| Crystal | Space group | Case | Theory | Remark | Highest Γ-point phonon frequency [cm⁻¹] | expt. |
|---|---|---|---|---|---|---|
| tetragonal BeZnGe2As4 | I-4 | - | HSE06 hybrid DFT | without LO-TO splitting | 516 | - |
| C54 TiSi2 | - | -1.2% isotropic strain within the (001) plane | r2SCAN meta-GGA | without LO-TO splitting | 443 | - |
| AsSeCl | P3m1 | - | r²SCAN+D3(BJ) | without LO-TO splitting | 281 | - |
| orthorhombic GeSeS | I212121 | - | r²SCANh | without LO-TO splitting | 390 | - |
| zincblende ZnS | - | - | r²SCAN+rVV10 | without LO-TO splitting | 279 | highest zone-centre phonon = 276.9 cm⁻¹ (inelastic neutron scattering at room temperature) |
| rhombohedral Si5O(PO4)6 | R-3 | - | r2SCAN meta-GGA | without LO-TO splitting | 1323 | - |
| monoclinic Mn2VSbO6 | P21/c | - | r²SCAN+U | without LO-TO splitting | 719 | - |
| Ti3ReNi2 | P4/mmm | +3% uniaxial strain along [100], other dimensions held | r2SCAN meta-GGA | without LO-TO splitting | 307 | - |
| monoclinic MnSbO2I | P21/m | lattice parameters set to CdSbO2I values | r2SCAN meta-GGA | without LO-TO splitting | 528 | - |
| YScIn2N4 | I-4m2 | - | SevenNet-l3i5 (machine-learned potential) | without LO-TO splitting | 519 | - |
| monoclinic C6H3Li2N3O7 | P21 | - | r²SCAN+rVV10 | without LO-TO splitting | 3197 | - |
| orthorhombic Sr4CrTiV2O12 | Cmmm | - | r²SCAN+U | without LO-TO splitting | 830 | - |